Computed values

Pd8TeS (P-4); r2SCAN; atomic volume: 16 Å³/atom
Ti2TaRh5 (Pbam); r2SCAN; atomic volume: 15 Å³/atom
γ-P3N5 (Imm2), at 8 GPa; r2SCAN; atomic volume: 9 Å³/atom [expt.: P3N5 (Imm2) at ambient pressure: volume 9.25 Å³/atom (diffraction)]
Hf4ZrS9Te (P3m1), -0.5% biaxial strain in the (0001) plane; r2SCAN+D3(BJ); atomic volume: 23 Å³/atom
RbLiCuF6 (Imma); r2SCAN; atomic volume: 14 Å³/atom
Al4BP5 (R3m); r2SCAN+SOC; atomic volume: 19 Å³/atom
Ca2Sc3Pt4 (P2_1/c); r2SCAN; atomic volume: 21 Å³/atom
BaGa2Sb2 (R-3m); r2SCAN+rVV10; atomic volume: 31 Å³/atom [expt.: BaGa2Sb2 (Pnma): volume 29.04 Å³/atom (293 K, diffraction)]
Li2PbGeSe4 (Cm); r2SCAN; atomic volume: 24 Å³/atom
YWO4 (Cmmm), -3% biaxial strain in the (001) plane; PET-OMAD-S (machine-learned potential); atomic volume: 12 Å³/atom
URh2Si2 (I4/mmm), +2.4% biaxial strain in the (110) plane; PBEsol; atomic volume: 16 Å³/atom [expt.: unstrained URh2Si2 (I4/mmm): volume 16.08 Å³/atom (diffraction)]
LaAg3In2 (C2/m); r2SCAN; atomic volume: 23 Å³/atom
FePSe4 (C2/m); rev-vdW-DF2; atomic volume: 20 Å³/atom
C11b Ti2Pd, -4.5% biaxial strain in the (100) plane; LDA; atomic volume: 15 Å³/atom [expt.: unstrained Ti2Pd (I4/mmm): volume 16.00 Å³/atom (diffraction)]
La4GeSi3 (Pmm2); r2SCAN; atomic volume: 26 Å³/atom
Co2NiCu3As3 (P2_1/m); r2SCAN+rVV10; atomic volume: 13 Å³/atom